Calculated properties

compound, space group, case, method, remark, result, lab value
Nb, "Im-3m, No. 229", -2% axial strain in the [110] direction, EAM (force field), -, mean atomic volume 18.0 Å^3/atom, unstrained Nb (Im-3m): volume = 18.07 Å³/atom (diffraction)
soda niter (NaNO3), -, under an applied pressure of 5 GPa, r2SCAN, doubtful, harmonic average of the effective mass of holes over crystal directions 6.347 m₀, -
LuHfN, "P3m1, No. 156", -, r2SCAN, -, density ρ 12.18 g/cc; cohesive energy 6.47 eV atom⁻¹; density of states at the Fermi level 0.43 per eV per atom, -
FePtPdNi, "Pmmm, No. 47", ε_biax = -1.5% in the (010) plane, LDA, -, calculated bandgap energy 0.00 eV, -
Ca2Ir3Si, "R-3m, No. 166", -, r2SCAN, -, mean atomic volume 17.2 Å^3/atom, -
orthorhombic PtSi, Pnma, -, r2SCAN, -, bulk modulus K 189 GPa, -
KCoIO6, "C2/c, No. 15", -, r²SCAN+U, the magnetic order is undecided, "largest local moment 0.93 Bohr magnetons; magnetisation μ_0M 0.09 T; lowest energy among non-FM spin configurations, referenced to FM 0.0 meV per magnetic atom", -
La2V3O9, "P4/mmm, No. 123", -, r2SCAN, -, mean atomic volume 12.0 Å^3/atom, -
AlTiTaO6, "Fdd2, No. 43", -, PBE, -, mean atomic volume 11.7 Å^3/atom, -
RaOs4Sb12, Im-3, -, "PBEsol, quasi-harmonic to first order", -, "average linear thermal expansion coefficient at room temperature (PBEsol) 8.0 ×10⁻⁶ K⁻¹; mean linear CTE (300–1000 K, PBEsol) 8.4 ×10⁻⁶ K⁻¹; Grüneisen γ (PBEsol, 300 K) 1.51; PBEsol thermal pressure coefficient at room temperature 2.55 MPa/K", -
AlTeBr, "Pca2_1, No. 29", -, r²SCAN+rVV10, -, density ρ 3.99 g/cc; E_hull (compound itself excluded from the hull) 14 meV/atom; cohesive energy 3.43 eV atom⁻¹, -
CaCN2, "R-3m, No. 166", -, r²SCAN+rVV10, -, magnetization M 0.00 Bohr magnetons per atom, -
NbTiN2, "P-6m2, No. 187", -, PBE, doubtful: it includes the strain energy of another functional's geometry, heat of formation -1.42 eV atom⁻¹, -
TiS2, "P-3m1, No. 164", "nanosheet, number of layers: 1", r²SCAN+rVV10, -, surface electron affinity 5.80 eV, -
VCoAs, "Pnma, No. 62", non-spin-polarized, PBE, -, density ρ 8.00 g/cc; cohesive energy 4.86 eV atom⁻¹; density of states at the Fermi level 1.18 per eV per atom, -
LuCd2TaO6, "R3, No. 146", -, r²SCANh, -, calculated smallest valence-to-conduction band separation at the same k-point 3.90 eV; density ρ 8.75 g/cc; E_hull (compound itself excluded from the hull) 24 meV/atom, -
α′-Ag3In, "Pm-3m, No. 221", ε_biax = -1% in the (001) plane, PBEsol, "doubtful: the k-mesh, or the interpolation on it, may be too coarse", "lowest zone-centre optic mode frequency (negative when imaginary) 91.75 1/cm; ρ_ab (phonon-limited, 300 K) 5.304 μΩ·cm; phonon contribution to the c-axis resistivity at room temperature 5.125 μΩ·cm; total EPC strength λ 0.312; mean free path l_e of conduction electrons at room temperature 18.20 nm", -
BaSrIn4P4, "P-3m1, No. 164", -, r2SCAN, -, effective hole mass m_h* along the direction of largest mass 0.51 m₀; VB1–VB2 splitting at the VBM 1.15 eV; smallest splitting between the lowest and next conduction bands near the conduction band minimum 0.38 eV; minimum VB1–VB2 splitting over states near the VBM 1.01 eV, -
Eu2Pd6Cu, Fm-3m, -, r2SCAN, -, magnetization M 0.00 Bohr magnetons per atom, -
BiZnO3, "R3, No. 146", -, HSE06, -, calculated smallest valence-to-conduction band separation at the same k-point 2.46 eV; density ρ 8.33 g/cc, -
NaLaZn2Sn2, "P6_3/mmc, No. 194", non-spin-polarized, r2SCAN, -, density ρ 6.14 g/cc; cohesive energy 2.86 eV atom⁻¹; density of states at the Fermi level 0.28 per eV per atom, -
SrH2, "Fm-3m, No. 225", -, r2SCAN, -, calculated bandgap energy 1.24 eV, -
SiBCP, "R3m, No. 160", -, r2SCAN, -, density ρ 3.08 g/cc; E_hull (compound itself excluded from the hull) 138 meV/atom; cohesive energy 5.72 eV atom⁻¹, -
CsCl-type PdCa, Pm-3m, -, r2SCAN, doubtful, total EPC strength λ 0.130, -